Computed values

DFT (PBEsol) predicts that orthorhombic Ta6MoCo5 (Immm) (remark: not the ground state) has a magnetization M of 0.61 μB per atom.
DFT (r2SCAN) predicts that trigonal NaCrSe2 (P-3m1) (at 3 gigapascals) has a magnetization M of 0.75 μB per atom. As measured, NaCrSe2 (R-3m) at ambient pressure has a saturation moment per atom of 0.75 μB (single crystal, in a saturating field, 2 K, SQUID magnetometry).